Calculated properties

crystal	space group	system	theory	remark	result	experimental value
cubic lutetium(III) oxide	-	point defect V_O	HSE06 hybrid DFT	-	(+2/+1) double donor level above the valence band 2.80 eV; (+2/+1) double donor level below the conduction band 2.56 eV; (+1/0) donor level above the valence band 3.85 eV; (+1/0) donor level below the conduction band 1.51 eV	-
Al3GeMg3PdSn	P-6, No. 174	-	HSE06 hybrid DFT	-	volume per atom 18.8 A^3/atom	-
Cu2Ho2In	P4/mbm, No. 127	-	r2SCAN meta-GGA	-	unscreened Drude plasma energy 4.04 eV; lowest principal unscreened plasma frequency 3.35 eV; lowest plasmon energy 13.60 eV; −ε_1/ε_2 at 633 nm 0.13; total solar absorptance of an opaque surface 40 %; visible transmittance T_vis at a film thickness of 10 nm 34 %	-
Ag2Ca5N2	C2/m, No. 12	-	r2SCAN+rVV10	-	interband part of Im ε(ω) at a photon energy of 3 eV 3.9; interband part of Im ε(ω) at a photon energy of 5 eV 2.2	-
vanadium(IV) selenide (VSe2)	Pnnm, No. 58	-	r2SCAN+D4	-	B_0 81 GPa	VSe2 (1T trigonal, P-3m1): bulk modulus 46.5 GPa (300 K, high-pressure powder x-ray diffraction)
CCuLiO3	Ibca, No. 73	-	r2SCAN shifted to the HSE06 gap	-	absorption threshold for vertical transitions at α = 1 μm⁻¹ 4.36 eV; theoretical absorption onset energy minus bandgap 0.10 eV; absorption threshold for vertical transitions at α = 10 μm⁻¹ 4.42 eV; α_direct at λ = 589 nm 0.00 per μm; theoretical maximum power conversion efficiency of a 0.5 μm thick solar cell from direct absorption 0.0 %	-
Hg3CdCl8	R-3m	-	r2SCAN+rVV10	-	volume per atom 25.2 A^3/atom	-
BaCa3Rh	P1, No. 1	-	r2SCAN meta-GGA	-	Ba 5d partial density of states at the Fermi level per eV per Ba atom 0.89; Ca 3d partial density of states at the Fermi level per eV per Ca atom 0.44; Rh 4d partial density of states at the Fermi level per eV per Rh atom 0.18	-
Sn2(SO4)3	P-1	N on O's site, site 2i at 0.31 0.77 0.03	r2SCAN+rVV10 with HSE06 band edges	-	ZPL (e⁻ capture at q = 0) 3.29 eV; d_FC (electron capture, initial charge state 0) 1.61 eV; mean phonon energy ħω for electron capture at q = 0 74 meV; classical barrier for nonradiative electron capture in the 0 charge state 0.44 eV; PL band maximum ħω_max for radiative capture of a CBM electron in charge state 0 1.68 eV; emission linewidth at 300 K for electron capture by the 0 charge state 0.86 eV	-
MgS4W	P2/c, No. 13	-	r2SCAN meta-GGA	-	shortest W–X distance (X in the first shell) 2.229 angstrom; first-shell W bond distance (max.) 2.571 angstrom	-
gadolinium orthovanadate (GdVO4)	I41/amd, No. 141	-	r2SCAN meta-GGA	-	mean local plus induced spin moment per Gd atom 7 Bohr magnetons	-
Ba2Bi2Ca	Ibam, No. 72	-	r2SCAN+rVV10	-	Ba 5p orbital occupancy per atom 6.0; barycentre of the filled part of the Ba 5p band referenced to the valence band edge E_v -13.93 eV; Bi 6s orbital occupancy per atom 1.8; barycentre of the filled part of the Bi 6s band referenced to the valence band edge E_v -9.80 eV; Bi 6p orbital occupancy per atom 4.9; barycentre of the filled part of the Bi 6p band referenced to the valence band edge E_v -1.24 eV	-
Be3CoNi2	P4/mmm, No. 123	-	r2SCAN meta-GGA	-	volume per atom 8.6 A^3/atom	-
CaF2(110) on a GdAlO3(001) substrate	-	-	r2SCAN+rVV10	-	W_sep 1.29 J m-2; minimum distance across the interface d_min 2.22 angstrom; interface dipole barrier -1.78 eV	-
In2Te5	C2/m	sheet, 4 layers	rVV10	-	cleavage energy E_cl 0.42 J m-2	-
Ba2Li3N4Nb	C2/c, No. 15	neutral point defect V_Ba, 60-atom cell, chemical potentials of the pure elements	AM05	doubtful: it includes the strain energy of another functional's geometry	ΔE_f 4.39 eV	-